DFT results

| crystal | space group | experiment | theory | spin magnetization [T] |
|---|---|---|---|---|
| Cr3SeBr7 | P3m1 | - | r²SCAN + spin-orbit coupling | 0.37 |
| Ce2Fe17H3 | R-3m | - | r²SCAN + spin-orbit coupling | 1.75 |
| Fe | R-3m | Fe (Im-3m): saturation magnetisation 2.15 T (purified) | r²SCAN + spin-orbit coupling | 2.66 |
| MnNiSi | P-62m | MnNiSi (Pnma): saturation moment per atom 0.8733 μB (saturation magnetization) | r²SCAN + spin-orbit coupling | 1.05 |
| MgFeCo | Imma | - | r²SCAN + spin-orbit coupling | 1.16 |
| ScRu4ZnGa2 | P4/mmm | - | r²SCAN + spin-orbit coupling | 0.19 |
| Ni4Rh3 | I4/mmm | - | r²SCAN + spin-orbit coupling | 0.83 |
| NiPd3Cu4 | P4/mmm | - | r²SCAN + spin-orbit coupling | 0.08 |